Computed values

monoclinic InZnRbI$_4$ [P2$_1$/m, no. 11] by r2SCAN+rVV10 -> atomic volume 40.0 A^3/atom
Y2OH4 [R-3m] by DFT-r2SCAN -> atomic volume 9.7 A^3/atom
Tl2Hg2PdBr8 [C2/m] by r2SCAN+rVV10 -> atomic volume 29.9 A^3/atom
orthorhombic tungsten telluride by B3LYP (remark: it relaxed far from the starting structure) -> atomic volume 48.9 A^3/atom
ScIn2Se4 [R-3m] by optB86b-vdW -> atomic volume 27.6 A^3/atom
Hf2Rh9Sn [P4/mmm] by DFT-r2SCAN -> atomic volume 15.1 A^3/atom
monoclinic Al$_2$ReMo$_2$Nb$_3$ [C2, no. 5] by DFT-r2SCAN -> atomic volume 16.0 A^3/atom
SrPdN [P42/mmc] by DFT-r2SCAN -> atomic volume 18.7 A^3/atom
tetragonal RuSrBa$_2$O$_6$ [I4/m, no. 87] by DFT-r2SCAN -> atomic volume 15.5 A^3/atom
orthorhombic AuSbO$_4$ [Cmmm, no. 65] by r2SCAN+rVV10 -> atomic volume 13.8 A^3/atom
tetragonal Au$_2$Hf [I4/mmm, no. 139], at a pressure of 9 GPa by DFT-PBEsol -> atomic volume 17.1 A^3/atom
cubic Ir$_7$Zr [Fm$\bar{3}$m, no. 225], +2% [110] uniaxial strain by DFT-r2SCAN -> atomic volume 15.0 A^3/atom
hexagonal HfSc$_2$CaO$_6$ [P$\bar{6}$m2, no. 187] by DFT-r2SCAN -> atomic volume 13.3 A^3/atom
triclinic MoNb$_2$TaC$_4$ [P$\bar{1}$, no. 2], P$\bar{1}$ atomic arrangement by PET-MAD-S 1.6 (machine-learned potential) -> atomic volume 11.1 A^3/atom
orthorhombic Sr$_5$B$_3$O$_9$Br [C222$_1$, no. 20] by DFT-r2SCAN -> atomic volume 15.0 A^3/atom; vs measured: volume = 14.71 Å³/atom (diffraction)
monoclinic GaRh$_2$Ce$_2$ [C2/c, no. 15] by DFT-r2SCAN -> atomic volume 20.9 A^3/atom
tetragonal Bi$_3$Sn$_3$W$_{23}$ [P4mm, no. 99] by r2SCAN+rVV10 -> atomic volume 18.7 A^3/atom
MnPt7 [Fm-3m] by DFT-r2SCAN (remark: not the ground state) -> atomic volume 15.2 A^3/atom
orthorhombic Ga$_2$PtLa$_5$ [Pbam, no. 55] by DFT-r2SCAN -> atomic volume 30.1 A^3/atom
orthorhombic GaIr$_5$Nb$_4$ [Pmmm, no. 47] by DFT-r2SCAN -> atomic volume 15.6 A^3/atom
trigonal GaIn$_2$Na$_3$O$_6$ [P$\bar{3}$1m, no. 162], -2% [0001] uniaxial strain by r2SCAN+rVV10+SOC -> atomic volume 11.6 A^3/atom
rhombohedral Sn$_2$CdPb$_2$S$_5$ [R$\bar{3}$m, no. 166], +0.75% equibiaxial strain in (0001) by r2SCAN+rVV10 -> atomic volume 24.3 A^3/atom
triclinic MgFeVP$_4$O$_{14}$ [P1, no. 1] by r2SCAN+U -> atomic volume 12.4 A^3/atom
tetragonal CdKRbO$_2$ [I4mm, no. 107] by mBEEF -> atomic volume 24.0 A^3/atom
orthorhombic Co$_3$Ge$_2$As [Pnma, no. 62] by DFT-r2SCAN -> atomic volume 13.0 A^3/atom
cubic PtV$_3$N [Pm$\bar{3}$m, no. 221] by GAM -> atomic volume 12.2 A^3/atom
monoclinic In$_3$CsS$_5$ [P2$_1$/c, no. 14] by r2SCAN+rVV10 -> atomic volume 30.2 A^3/atom
monoclinic Ag$_2$RbPSe$_2$S$_2$ [C2, no. 5] by r2SCAN+rVV10 -> atomic volume 24.1 A^3/atom
rhombohedral Pb$_2$GeI$_6$ [R$\bar{3}$m, no. 166] by r2SCAN+rVV10 -> atomic volume 39.9 A^3/atom
Hg4SSe2Te [Pmm2], at 2 GPa by SevenNet-l3i5 (machine-learned potential) -> atomic volume 29.9 A^3/atom
cubic Ti$_3$ZnLi$_2$O$_8$ [P2$_1$3, no. 198], -1.6% equibiaxial strain in (001) by DFT-PBEsol -> atomic volume 10.2 A^3/atom
orthorhombic Pu$_2$SrCs$_2$O$_7$ [Aem2, no. 39] by r2SCAN+U -> atomic volume 18.4 A^3/atom